Computed values

We ran r2SCAN on delafossite copper scandium oxide (R-3m) and found that its ΔH_f is -2.59 eV/atom.

When LaAuAl (I41md) is calculated with PBE, the mass density is 7.96 g/cm³, the ΔE vs. competing phases is 37 meV atom⁻¹, the cohesive energy per atom is 4.28 eV/atom and the DOS(E_F) is 1.12 per eV per atom.

We ran PBE+D3(BJ) on a 2D slab of HfNb3S8 (P-3m1) (2 ML) and found that its energy of cleavage is 0.56 J m⁻².

When CuH2F4 (P21/c) is calculated with PBEsol, the bandwidth of the frontier d states is 1.15 eV, the maximum hopping amplitude t_max of the frontier d bands is 0.147 eV, the dimensionality of the strong-hopping network is 2 and the spread of the on-site energies of the frontier d orbitals is 0.00 eV.

We ran r2SCAN on LiMoAs2O7 (C2) and found that its net magnetization is 0.00 μB per atom.

When the (11-20) face of yttrium orthoaluminate (R-3c) (t_film = 7.9 Å) is calculated with PBE, the surface ionization potential (IP) is 6.59 eV.

When SbGaNAs (Pmm2) is calculated with PW91, the mean density of states in a window of roughly ±0.2 eV centred on E_F is 0.243 states/eV per atom and the average Fermi velocity is 5.619 10⁵ m/s.

We ran PBE on thorium diantimonide (P4/nmm) and found that its mass density is 8.83 g/cm³, its ΔE vs. competing phases is -54 meV atom⁻¹, its cohesive energy per atom is 4.67 eV/atom and its DOS(E_F) is 0.40 per eV per atom.

We ran PBEsol+D3(BJ) on CaMg2As2 (P-3m1) (+0.75% (0001) biaxial strain) and found that its calculated lowest direct band-gap energy E_dir is 1.488 eV.

We ran r²SCAN+rVV10 on tantalum oxide dichloride (Pmmn) and found that its V/N is 19.9 Å³ per atom.

We ran r2SCAN on CsFePd3As2 (I4/mmm) and found that its V/N is 21.9 Å³ per atom.

When ScAlN2 (P3m1) (-3% (0001) biaxial strain) is calculated with HSE06, the calculated energy gap is 4.30 eV.

We ran PBEsol on Rb4SnS4 (P-43m) and found that its static k value is 8.7.

We ran PBEsol on cuprous phosphide (P63/mmc) and found that its V/N is 12.4 Å³ per atom. Experimentally, Cu3P (P63cm) has a volume of 12.48 Å³/atom (diffraction).

When PbMg2Se3 (P-3m1) is calculated with r²SCAN+rVV10, the mass density is 5.90 g/cm³ and the cohesive energy per atom is 3.64 eV/atom.

When BaAlBO4 (F-43m) is calculated with HSE06, the net magnetization is 0.00 μB per atom.

We ran PET-MAD-S 1.6 (machine-learned potential) on Ge3SSeTe (P3m1) (remark: doubtful: it relaxed to a cell whose proportions differ from the given one's by over 8%) and found that its bulk elastic modulus is 32 GPa.

When MnSiN2 (Pna21) is calculated with r2SCAN, the mass density is 4.31 g/cm³ and the cohesive energy per atom is 5.41 eV/atom. Measurements on it find a density of 4.22 g/cm³ (β-NaFeO2 type, directly measured, not X-ray).

We ran r²SCAN+U on NbVF7 (Cmcm) and found that its calculated energy gap is 0.95 eV.

When Li2SiTeO6 (R3) is calculated with r2SCAN, the mass density is 5.02 g/cm³, the ΔE vs. competing phases is 112 meV atom⁻¹ and the cohesive energy per atom is 4.68 eV/atom.

We ran PBE+D4 on sodium hydride (Fm-3m) (-2.25% (001) biaxial strain) and found that its static k value is 8.9.

When Li2TcCl6 (R-3) is calculated with HSE06, the calculated energy gap is 3.27 eV.

When niobium monoxide (Pm-3m) (at a pressure of 6 GPa) is calculated with MS2, the mean density of states in a window of roughly ±0.2 eV centred on E_F is 0.341 states/eV per atom.

When BaRh2Ge2 (I4/mmm) is calculated with PBE, the ΔH_f is -0.75 eV/atom.

When CaNi5 (P6/mmm) is calculated with r2SCAN, the ΔH_f is -0.08 eV/atom.

When Rh2P (Fm-3m) is calculated with r2SCAN, the mean density of states in a window of roughly ±0.2 eV centred on E_F is 0.312 states/eV per atom and the average Fermi velocity is 8.782 10⁵ m/s.

When Pr2Hf2O7 (Fd-3m) is calculated with r2SCAN, the V/N is 14.0 Å³ per atom.

When smithsonite (ZnCO3) (R-3c) is calculated with PET-OMAD-S (machine-learned potential), the bulk elastic modulus is 127 GPa. In experiments on it, the bulk modulus is 124 GPa (compression equation of state).

When KBaGe6 (P-6m2) (wavelength: 633, thickness: 10) is calculated with r²SCAN+rVV10, for the best-conducting or the mean polarisation, the lowest plasmon energy (best-conducting or mean polarization) is 12.17 eV.

When zinc-blende aluminum arsenide (-3.6% [110] uniaxial strain) is calculated with PBEsol, the orientationally averaged effective hole mass (harmonic average) is 0.237 m_e, the ΔE vs. the undeformed cell is 10.38 meV atom⁻¹ and the longitudinal stress in uniaxial tension (+) or compression (−) is -4.072 GPa.

We ran HSE06+D3 on antimony(III) chloride (P63/mmc) and found that its net magnetization is 0.00 μB per atom.

When CoFeO2(OH)2 (P-1) is calculated with r2SCAN, the calculated direct band gap is 0.70 eV.